La3Pt2AuIn3 (space group P-62m) by r2SCAN → volume 24.5 Å³/atom
rhombohedral BaSrNCl (space group R3m), neutral barium vacancy, 28 atoms per supercell by r²SCAN+D3(BJ) → computed widest gap near the Fermi level 1.470 eV, computed gap between filled and empty levels 0.484 eV
hexagonal scandium hafnium antimonide (Sc3Hf2Sb3) (space group P63/mcm) by r2SCAN → net moment 0.00 μB/atom
tetragonal intermetallic InRu2Al3 (space group P4/mmm) by r2SCAN → lowest optical phonon at the zone centre (negative if imaginary) 85.82 cm⁻¹
Na2WO4 (space group Fd-3m) by r²SCANh → volume 13.3 Å³/atom; vs lab value: volume = 13.59 Å³/atom (298 K, diffraction)
Y4AlSeS2 (space group P2/m) by r2SCAN → states at the Fermi level per eV per atom of its element (Y 4d) 0.54, states at the Fermi level per eV per atom of its element (Al 3p) 0.37, states at the Fermi level per eV per atom of its element (Se 4p) 0.076, states at the Fermi level per eV per atom of its element (S 3p) 0.066
monoclinic LiCoBr2F (space group C2/m) by r²SCAN+U → density 4.16 g/cm³, energy above competing phases 23 meV/atom
tetragonal LaZn2PN4 (space group I-42m), n-type carriers by r²SCAN + SOC → highest power factor over relaxation time (300 K) 2.3 ×10¹⁰ W/(m K² s), highest power factor over relaxation time (600 K) 6.2 ×10¹⁰ W/(m K² s), highest power factor over relaxation time (900 K) 11 ×10¹⁰ W/(m K² s)
La6Ru2Ge (space group C2/c), 99Ru Mössbauer spectrum by r2SCAN → isomer shift against Ru metal (Ru) 0.13 mm/s, quadrupole coupling (Ru) 1.01 mm/s, field gradient Vzz (Ru) 13.0 ×10²¹ V/m², field gradient's asymmetry (Ru) 0.08
AuRhO2 (space group R-3m), +1.8% shear strain between [1-100] and [0001] by r2SCAN → computed band gap 0.66 eV
orthorhombic ZnSb by MS2 → volume 23.7 Å³/atom; vs lab value: volume = 24.41 Å³/atom (diffraction)
tetragonal bismuth scandium oxide (BiScO4) (space group I-4m2) by HSE06 → computed least direct gap 3.16 eV, density 6.07 g/cm³, energy above competing phases 87 meV/atom
Na2CuF4 (space group P21/c), at 300 K by r2SCAN → lattice thermal conductivity 2.3 W/(m K), isotopically pure lattice thermal conductivity 2.3 W/(m K), lattice thermal conductivity in 100 nm grains 2.0 W/(m K), lattice thermal diffusivity 0.75 mm²/s, isochoric heat capacity 3.03 MJ/(m³ K), heat capacity weighted anharmonic linewidth percent of frequency 5.2
monoclinic titanium chloride (TiCl4) (space group P21/c) by rev-vdW-DF2 → lattice constant a 9.648 Å, lattice constant b 6.452 Å, lattice constant c 9.652 Å, cell angle β 102.12 degrees
MgSb2F12 (space group C2) by r²SCAN+rVV10 → hole mass (along b) 8.1 m_e, hole mass (along a) 10 m_e
crystalline PtRu/a-HfSiO4 by r2SCAN (remark: a learned potential made the glass; this method failed its lab check) → effective work function 5.333 eV
orthorhombic zirconium iron nitride (Zr3FeN) (space group Cmcm), aluminum-for-iron substitution, 1 of 6 replaced by PBEsol → lattice constant a 3.259 Å, lattice constant b 11.17 Å, lattice constant c 8.692 Å, mean distance from the doped site to its 6 nearest neighbours 2.755 Å, change in volume per atom 1.511 %
tetragonal titanium copper gallium germanide (TiCuGaGe) (space group P4/nmm) by r2SCAN → field gradient Vzz (Ge) 12.2 ×10²¹ V/m², field gradient's asymmetry (Ge) 0.00, quadrupole coupling size (Ge) 57.7 MHz, highest NQR line (Ge) 9.62 MHz
Mo2SSe2Te, chlorine-for-sulfur substitution in a sheet, 1 of 6 replaced by r²SCAN+D3(BJ)-ATM (remark: doubtful) → work function 4.11 eV
enstatite (MgSiO3), oxygen vacancy, crystallographic site 8c, frac. coords. [0.17, 0.2, 0.72] by HSE06 (remark: further charges may be stable) → transition level above valence band (+2/0) 3.37 eV, transition level below conduction band (+2/0) 3.39 eV
trigonal Ti3Al3Si2C4 (space group P-3m1) by revTPSS → density of states within about 0.4 eV of the Fermi level 0.273 states/eV per atom
NiGeO3 (space group R-3) by r²SCAN+U → free path beyond which half of the heat is carried at 300 K by the Boltzmann equation in r2SCAN+U 73.1 nm, share of the heat-carrying phonons' scattering that is by four-phonon collisions at 300 K by the Boltzmann equation in r2SCAN+U 3.0 %
tetragonal intermetallic SrScPt2Zn (space group I-4m2) by r2SCAN → permittivity at 633 nm (ε1) -0.66, permittivity at 633 nm (ε2) 11
cubic Mg6Si2N (space group Fm-3m) by r2SCAN → phonon energy below which half of the resistivity at 77 K lies 21 meV
cubic ytterbium oxide (YbO) (space group Fm-3m) by r2SCAN → bulk over shear modulus 1.38, longitudinal sound speed 4.74 km/s, transverse sound speed 2.87 km/s, mean sound speed 3.18 km/s, Debye temperature 396 K, minimum lattice thermal conductivity 1.0 W/(m K)
In3Se2S2 (space group C2/m), gap: HSE06 by PBEsol, with independent particles → thickness for an optical density of 3 at 193 nm 54 nm, film's refractive index n at 193 nm 1.46, film's extinction coefficient k at 193 nm 2.01
GaAlAsP (space group I212121) by r2SCAN → shear modulus 50 GPa, Young's modulus 125 GPa
CaVNiP2 (space group I-4m2) by r2SCAN → mean Bader charge (Ca) 1.46 e, mean Bader charge (V) 1.12 e, mean Bader charge (Ni) -0.07 e, mean Bader charge (P) -1.25 e
monoclinic C14H18O8 (space group P21) by r²SCAN+rVV10 → computed band gap 5.17 eV
Si7C (space group Pm), +3% biaxial strain in the (100) plane, other dimensions held by LDA → density of states within about 0.2 eV of the Fermi level 0.076 states/eV per atom
cubic intermetallic Li2CdSn (space group Fm-3m) by PBEsol + SOC → superconducting gap 0.29 meV, gap spread 49 %, London penetration depth 40 nm, coherence length 430 nm, Sommerfeld coefficient with phonon enhancement 4.4 mJ/(K² mol of formula units), states of both spins at Fermi level 0.28 per eV per atom
Co2BiSbO6 (space group R-3) by r2SCAN → volume 13.1 Å³/atom